{"compound": "ScCu4In", "space_group": "F-43m, cubic", "method": "DFT-PBEsol", "minimum optical phonon frequency ω_min at the Γ point (imaginary modes negative) [cm⁻¹]": 105.8, "directionally averaged linear coefficient of thermal expansion (CTE) at 300 K [10⁻⁶/K]": 13.71, "Grüneisen γ(300 K)": 1.927, "constant-pressure heat capacity at 300 K [J/(mol K)]": 144.96, "entropy at 298.15 K [J/(mol K)]": 201.30}
{"compound": "Mg7In", "space_group": "Fm-3m", "method": "DFT-PBEsol", "minimum optical phonon frequency ω_min at the Γ point (imaginary modes negative) [cm⁻¹]": 88.23, "directionally averaged linear coefficient of thermal expansion (CTE) at 300 K [10⁻⁶/K]": 24.42, "Grüneisen γ(300 K)": 1.631, "constant-pressure heat capacity at 300 K [J/(mol K)]": 198.48, "entropy at 298.15 K [J/(mol K)]": 276.32}
{"compound": "HfAuIn", "space_group": "F-43m, cubic", "method": "DFT (r2SCAN)", "minimum optical phonon frequency ω_min at the Γ point (imaginary modes negative) [cm⁻¹]": 137.7, "directionally averaged linear coefficient of thermal expansion (CTE) at 300 K [10⁻⁶/K]": 8.117, "Grüneisen γ(300 K)": 1.690, "constant-pressure heat capacity at 300 K [J/(mol K)]": 73.35, "entropy at 298.15 K [J/(mol K)]": 118.83}
{"compound": "TiAgAl2", "space_group": "P4/mmm, tetragonal", "method": "PET-OMAD-S (machine-learned potential)", "minimum optical phonon frequency ω_min at the Γ point (imaginary modes negative) [cm⁻¹]": 93.09, "directionally averaged linear coefficient of thermal expansion (CTE) at 300 K [10⁻⁶/K]": 12.20, "Grüneisen γ(300 K)": 1.618, "constant-pressure heat capacity at 300 K [J/(mol K)]": 92.88, "entropy at 298.15 K [J/(mol K)]": 116.52}
{"compound": "monoclinic HfO2", "space_group": "P21/c, monoclinic", "system": "at 6 GPa", "expt.": "HfO2 (P21/c) at ambient pressure: heat capacity = 60.3 J/(mol K) (298.15 K, evaluated compilation); HfO2 (monoclinic, P21/c) at ambient pressure: linear thermal expansion coefficient = 6.45 10⁻⁶/K (298 to 1973 K), standard entropy = 59.4 J/(mol K) (298 K)", "method": "PET-OMAD-S (machine-learned potential)", "minimum optical phonon frequency ω_min at the Γ point (imaginary modes negative) [cm⁻¹]": 134.8, "directionally averaged linear coefficient of thermal expansion (CTE) at 300 K [10⁻⁶/K]": 5.184, "Grüneisen γ(300 K)": 0.960, "constant-pressure heat capacity at 300 K [J/(mol K)]": 56.19, "entropy at 298.15 K [J/(mol K)]": 53.79}
{"compound": "half-Heusler LiAlGe", "method": "DFT-PBEsol", "minimum optical phonon frequency ω_min at the Γ point (imaginary modes negative) [cm⁻¹]": 292.5, "directionally averaged linear coefficient of thermal expansion (CTE) at 300 K [10⁻⁶/K]": 13.73, "Grüneisen γ(300 K)": 1.196, "constant-pressure heat capacity at 300 K [J/(mol K)]": 66.72, "entropy at 298.15 K [J/(mol K)]": 73.29}
{"compound": "NaCaP", "space_group": "P-62m, hexagonal", "method": "DFT-PBEsol", "minimum optical phonon frequency ω_min at the Γ point (imaginary modes negative) [cm⁻¹]": 130.3, "directionally averaged linear coefficient of thermal expansion (CTE) at 300 K [10⁻⁶/K]": 18.90, "linear thermal expansion coefficient perpendicular to the c axis at 300 K [10⁻⁶/K]": 18.57, "α_c at 300 K [10⁻⁶/K]": 19.55, "Grüneisen γ(300 K)": 1.476, "constant-pressure heat capacity at 300 K [J/(mol K)]": 71.61}
{"compound": "K3TeH", "space_group": "Pm-3m", "method": "DFT-PBEsol", "minimum optical phonon frequency ω_min at the Γ point (imaginary modes negative) [cm⁻¹]": 69.36, "directionally averaged linear coefficient of thermal expansion (CTE) at 300 K [10⁻⁶/K]": 41.39, "Grüneisen γ(300 K)": 1.738, "constant-pressure heat capacity at 300 K [J/(mol K)]": 114.95, "entropy at 298.15 K [J/(mol K)]": 198.85}
{"compound": "VMo", "space_group": "Cmmm, orthorhombic", "method": "DFT (r2SCAN)", "minimum optical phonon frequency ω_min at the Γ point (imaginary modes negative) [cm⁻¹]": 240.8, "directionally averaged linear coefficient of thermal expansion (CTE) at 300 K [10⁻⁶/K]": 5.985, "Grüneisen γ(300 K)": 1.572, "constant-pressure heat capacity at 300 K [J/(mol K)]": 46.98, "entropy at 298.15 K [J/(mol K)]": 53.02}
{"compound": "CuInSn", "space_group": "F-43m, cubic", "method": "DFT (r2SCAN)", "minimum optical phonon frequency ω_min at the Γ point (imaginary modes negative) [cm⁻¹]": 119.2, "directionally averaged linear coefficient of thermal expansion (CTE) at 300 K [10⁻⁶/K]": 17.88, "Grüneisen γ(300 K)": 2.064, "constant-pressure heat capacity at 300 K [J/(mol K)]": 75.96, "entropy at 298.15 K [J/(mol K)]": 127.74}
{"compound": "LaAuOS", "space_group": "Cmme", "method": "DFT (r2SCAN)", "minimum optical phonon frequency ω_min at the Γ point (imaginary modes negative) [cm⁻¹]": 41.83, "directionally averaged linear coefficient of thermal expansion (CTE) at 300 K [10⁻⁶/K]": 11.32, "Grüneisen γ(300 K)": 1.466, "constant-pressure heat capacity at 300 K [J/(mol K)]": 91.52, "entropy at 298.15 K [J/(mol K)]": 132.16}
{"compound": "Ba2MgSeO6", "space_group": "Fm-3m, cubic", "method": "DFT (r2SCAN)", "minimum optical phonon frequency ω_min at the Γ point (imaginary modes negative) [cm⁻¹]": 139.6, "directionally averaged linear coefficient of thermal expansion (CTE) at 300 K [10⁻⁶/K]": 11.99, "Grüneisen γ(300 K)": 1.821, "constant-pressure heat capacity at 300 K [J/(mol K)]": 202.2, "entropy at 298.15 K [J/(mol K)]": 200.7}
{"compound": "half-Heusler LuPtBi", "method": "PET-OMAD-S (machine-learned potential)", "minimum optical phonon frequency ω_min at the Γ point (imaginary modes negative) [cm⁻¹]": 119.1, "directionally averaged linear coefficient of thermal expansion (CTE) at 300 K [10⁻⁶/K]": 12.64, "Grüneisen γ(300 K)": 2.240, "constant-pressure heat capacity at 300 K [J/(mol K)]": 75.18, "entropy at 298.15 K [J/(mol K)]": 134.46}
{"compound": "scheelite-type BaWO4", "space_group": "I41/a", "system": "started as I41/a", "expt.": "linear thermal expansion coefficient = 35.11 10⁻⁶/K (single crystal, along c, 303.15 to 1423.15 K, dilatometry), heat capacity = 133.8 J/(mol K) (298 K), standard entropy = 154.1 J/(mol K) (298 K)", "method": "DFT-PBEsol", "minimum optical phonon frequency ω_min at the Γ point (imaginary modes negative) [cm⁻¹]": 57.80, "directionally averaged linear coefficient of thermal expansion (CTE) at 300 K [10⁻⁶/K]": 12.03, "Grüneisen γ(300 K)": 1.146, "constant-pressure heat capacity at 300 K [J/(mol K)]": 118.20, "entropy at 298.15 K [J/(mol K)]": 156.06}
{"compound": "BaRh2P2", "space_group": "I4/mmm, tetragonal", "method": "DFT-PBEsol", "minimum optical phonon frequency ω_min at the Γ point (imaginary modes negative) [cm⁻¹]": 84.09, "directionally averaged linear coefficient of thermal expansion (CTE) at 300 K [10⁻⁶/K]": 10.91, "Grüneisen γ(300 K)": 1.529, "constant-pressure heat capacity at 300 K [J/(mol K)]": 117.45, "entropy at 298.15 K [J/(mol K)]": 157.80}
{"compound": "wurtzite GaAs", "expt.": "GaAs (F-43m): linear thermal expansion coefficient = 6 10⁻⁶/K (approximate), Grüneisen parameter = 0.72 (298 K); GaAs (zincblende, F-43m): linear thermal expansion coefficient = 5.9 10⁻⁶/K (300 K), linear thermal expansion coefficient = 6 10⁻⁶/K, heat capacity = 50.6 J/(mol K) (300 K)", "method": "DFT (r2SCAN)", "minimum optical phonon frequency ω_min at the Γ point (imaginary modes negative) [cm⁻¹]": 53.20, "directionally averaged linear coefficient of thermal expansion (CTE) at 300 K [10⁻⁶/K]": 6.027, "linear thermal expansion coefficient perpendicular to the c axis at 300 K [10⁻⁶/K]": 5.865, "α_c at 300 K [10⁻⁶/K]": 6.351, "Grüneisen γ(300 K)": 0.775, "constant-pressure heat capacity at 300 K [J/(mol K)]": 46.56}